First-principles data

Q: What does HSEsol give for tetragonal SnCa₃Se₄ [#123] (biaxial ε∥ = -2.4%, (001) plane)?
A: The calculated smallest direct gap is 0.353 eV.

Task: estimate the HSE06+D3 result for InGaSe2 [P3m1] (+3% shear strain between [11-20] and [0001]).
Answer: calculated smallest direct gap 1.344 eV, energy relative to the unstrained cell 0.426 meV/atom and shear stress 0.159 GPa

Task: estimate the r²SCAN+D3(BJ) result for monoclinic iodyl fluoride [#9] (under biaxial strain of +3% in the (010) plane, other dimensions fixed) (remark: doubtful: it relaxed to a cell whose proportions differ from the given one's by over 8%).
Answer: calculated smallest direct gap 3.436 eV

Task: estimate the HSE result for orthorhombic Al₂NP [#31].
Answer: calculated smallest direct gap 1.103 eV

Q: What does r²SCAN give for monoclinic PbIn₂HgBr₄ [#12]?
A: The calculated smallest direct gap is 1.974 eV.

Task: estimate the AK13 result for Cd2SeTe [P3m1] (+3% biaxial strain in the (11-20) plane).
Answer: calculated smallest direct gap 1.204 eV

Task: estimate the HSE result for orthorhombic Zn₂PbMgTe₄ [#38] (lattice fixed to that of MgCdZn₂Te₄).
Answer: calculated smallest direct gap 1.734 eV and hole mass (harmonic mean over directions) 0.374 m_e

Task: estimate the HSE result for half-Heusler PdScSb [#216].
Answer: calculated smallest direct gap 1.456 eV

Q: What does Hartree-Fock give for CdI2-type tin diselenide (+1% axial strain in the [0001] direction)?
A: The calculated smallest direct gap is 7.387 eV.
When unstrained SnSe2 (P-3m1) is measured, the smallest direct gap is 1.62 eV (optical measurement).

Task: estimate the HSE result for rhombohedral lithium hydrogen selenide [#160].
Answer: calculated smallest direct gap 3.874 eV

Task: estimate the HSE12 result for Pb4GeSTe4 [I4mm].
Answer: calculated smallest direct gap 0.831 eV

Q: What does HSE06+D3 give for orthorhombic silver antimony sulfide [#62]?
A: The calculated smallest direct gap is 2.079 eV and the median energy of the optical transitions is 4.827 eV.
In the lab, AgSbS2 (miargyrite, monoclinic, Cc) shows a band gap of 1.72 eV (powder, diffuse reflectance spectroscopy).